First-principles data

| compound | symmetry | system | theory | volume [Å³/atom] | measured |
|---|---|---|---|---|---|
| orthorhombic tin monoselenide | Pnma, no. 62 | no spin | r2SCAN+rVV10 | 27.2 | SnSe (Fm-3m): volume 27.27 Å³/atom (diffraction) |
| Ba₄ZrTaRu₂O₁₂ | R3̄m, no. 166 | +0.5% biaxial strain in the (0001) plane | r2SCAN | 14.4 | - |
| C₁₃H₂₀Br₂O₅ | P1, no. 1 | - | r2SCAN+rVV10 | 9.4 | volume 9.97 Å³/atom (173 K, diffraction) |
| TaVSn₂ | I4mm, no. 107 | at 1 GPa | HISS | 20.3 | - |